DFT results

[GW (G0W0 from PBE)] rock-salt SrO in Fm-3m, +0.5% biaxial strain in the (111) plane: theoretical lowest direct bandgap = 5.009 eV; vs measured: SrO (Fm-3m): smallest direct gap 5.79 eV (at X, at an unstated temperature, by optical measurements, on a single crystal)
[DFT-PBEsol] TiSi3O8 in R3m, -3% uniaxial strain along [1-100]: theoretical lowest direct bandgap = 4.288 eV
[HSE06@PBE] zinc-blende ZnS in F-43m, +2.4% biaxial strain in the (001) plane: theoretical lowest direct bandgap = 3.200 eV; vs measured: unstrained ZnS (β, F-43m): band gap 3.54 eV (300 K)
[GW (G0W0 from PBE)] Sr2HfSnO6 in Fm-3m: theoretical lowest direct bandgap = 5.720 eV
[HSEsol] WMo3O12 in Pm: theoretical lowest direct bandgap = 3.510 eV
[HSE06@PBE] MgZnSe2 in R-3m, -2.4% uniaxial strain along [0001]: theoretical lowest direct bandgap = 1.439 eV
[GW (G0W0 from PBE)] alpha-rhombohedral boron, -2.4% biaxial strain in the (10-10) plane: theoretical lowest direct bandgap = 2.228 eV; vs measured: B (amorphous): smallest direct gap 1.38 eV (film, from spectral dependence of imaginary permittivity, optical constants)
[DFT-PBEsol] ordered AlP0.5Sb0.5 in P-4m2, at 4 GPa: theoretical lowest direct bandgap = 0.459 eV
[DFT-PBEsol] SrGaSiH in P3m1: theoretical lowest direct bandgap = 1.133 eV
[HSE06+D3(BJ)-ATM] Mg4As2Se in P-6m2: theoretical lowest direct bandgap = 1.405 eV
[DFT-r2SCAN] NaAsCO in R3m: theoretical lowest direct bandgap = 3.462 eV
[DFT-HSE06] ZrPdSn in F-43m: theoretical lowest direct bandgap = 1.485 eV
[HSE06@PBE] cesium auride in Pm-3m, +1.2% biaxial strain in the (110) plane: theoretical lowest direct bandgap = 1.517 eV
[PBE0@PBE] Zn2SSe in P-4m2: theoretical lowest direct bandgap = 3.511 eV
[WC] zinc-blende beryllium sulfide in F-43m, at 6 GPa: theoretical lowest direct bandgap = 5.560 eV
[DFT-r2SCAN] B3N2P in Imm2: theoretical lowest direct bandgap = 1.036 eV
[HSE06@PBE] InGaAlN3 in P3m1, at 3 GPa: theoretical lowest direct bandgap = 1.947 eV
[GW (G0W0 from PBE)] cubic strontium chloride, +1% biaxial strain in the (110) plane, other dimensions held: theoretical lowest direct bandgap = 8.031 eV; vs measured: unstrained SrCl2 (Fm-3m): band gap 7.5 eV
[DFT-HSE06] MgGeN2 in P3m1, -0.8% biaxial strain in the (0001) plane: theoretical lowest direct bandgap = 1.547 eV; vs measured: MgGeN2 (Pna21): band gap 4.28 eV (film, optical transmittance)
[DFT (LDA)] zinc silicon nitride in R3m, +0.75% biaxial strain in the (0001) plane: theoretical lowest direct bandgap = 0.725 eV
[PBE+SOC] hawleyite (cadmium sulphide): theoretical lowest direct bandgap = 1.110 eV; vs measured: band gap 2.4 eV (zincblende, 300 K, direct)
[PBE0@PBE] NaCl-type magnesium selenide, +3.6% shear strain between [110] and [001]: theoretical lowest direct bandgap = 4.048 eV; vs measured: unstrained MgSe (zincblende, F-43m): band gap 4.0 eV
[DFT-PBEsol] RbTlO2 in R-3m: theoretical lowest direct bandgap = 1.059 eV
[HSE06@PBE] KZnAs in P63/mmc, +1.5% uniaxial strain along [0001], other dimensions held: theoretical lowest direct bandgap = 1.159 eV